Calculated properties

| crystal | space group | system | functional | remark | highest phonon wavenumber at q = 0 (without LO–TO splitting) [cm-1] | experiment |
|---|---|---|---|---|---|---|
| C40 TiSi2 | - | - | hybrid DFT (HSE06) | without LO-TO splitting | 398 | - |
| cubic PtCu | Pm-3m, No. 221 | - | EAM (force field) | without LO-TO splitting | 212 | - |
| MgSO4 | I-4 | -0.5% uniaxial strain along [001] | DFT-PBEsol | without LO-TO splitting | 1112 | unstrained MgSO4 (Pnma): highest zone-centre phonon = 1256 cm⁻¹ (powder, Raman spectroscopy) |
| rhombohedral CaB2GeO6 | R-3, No. 148 | - | DFT (r2SCAN) | without LO-TO splitting | 1233 | - |
| monoclinic VF5 | Cc, No. 9 | external pressure of 2 GPa | HSE06+D3(BJ) | without LO-TO splitting | 876 | - |
| hexagonal LuNbN2 | P6_3/mmc, No. 194 | - | DFT (r2SCAN) | without LO-TO splitting | 673 | - |
| SrSnSe2 | Cm | - | r²SCAN+rVV10 | has imaginary modes; without LO-TO splitting | 162 | - |
| tetragonal AgPt2Ga | I4/mmm, No. 139 | - | PET-OMat-S (machine-learned potential) | without LO-TO splitting | 193 | - |